formula  space group  method  result  measured
rhombohedral ordered In0.25Al0.75P  R3m  PBEsol  wavenumber of the lowest-lying optical phonon at the Brillouin zone centre (negative if imaginary) 54.84 cm-1; directionally averaged linear coefficient of thermal expansion (CTE) at room temperature 3.422 ×10⁻⁶ K⁻¹; heat-capacity-weighted average of the mode Grüneisen parameters at room temperature 0.510; Cp at room temperature 42.48 J/(mol K); 298.15 K entropy 47.52 J/(mol K)  -
cubic NaAg3Cl4  Pm-3m  PBEsol  directionally averaged linear coefficient of thermal expansion (CTE) at room temperature 30.96 ×10⁻⁶ K⁻¹; heat-capacity-weighted average of the mode Grüneisen parameters at room temperature 2.312; Cp at room temperature 206.16 J/(mol K); 298.15 K entropy 355.92 J/(mol K)  -
orthorhombic ordered KBr0.5Cl0.5  Cmc21  a learned potential, harmonic, at constant volume, on a structure that the potential relaxed and DFT didn't  harmonic vibrational heat capacity at T = 298 K using a machine-learning force field (MLFF) 48.6 J/(mol K)  -
cubic RbNaSiF6  F-43m  PBEsol, quasi-harmonic to first order, at constant pressure  heat capacity at constant pressure at 300 K by PBEsol 189.0 J/(mol K)  -
Ir5Cu2SiB2  P4/mbm  a learned potential, quasi-harmonic to first order, at constant pressure, on a structure that the potential relaxed and DFT didn't  Cp at room temperature (MLIP) 222 J/(mol K)  -
CsLaS2  R-3m  PET-OMAD-S (machine-learned potential)  wavenumber of the lowest-lying optical phonon at the Brillouin zone centre (negative if imaginary) 53.84 cm-1; directionally averaged linear coefficient of thermal expansion (CTE) at room temperature 14.39 ×10⁻⁶ K⁻¹; CTE perpendicular to c at room temperature 2.072 ×10⁻⁶ K⁻¹; linear thermal expansion coefficient parallel to the c axis at room temperature 39.04 ×10⁻⁶ K⁻¹; heat-capacity-weighted average of the mode Grüneisen parameters at room temperature 1.295; Cp at room temperature 97.96 J/(mol K)  -
triclinic ordered K0.5Na0.5AlSi3O8  P1  a learned potential, harmonic, at constant volume, on a structure that the potential relaxed and DFT didn't  harmonic vibrational heat capacity at T = 298 K using a machine-learning force field (MLFF) 203 J/(mol K)  -
hexagonal LaRh3B2  P6/mmm  PBEsol with the coupling to phonons  electronic heat capacity coefficient γel 12.40 mJ/(mol K²)  Sommerfeld coefficient 11.82 mJ/(mol K²) (from the heat capacity, on a polycrystal)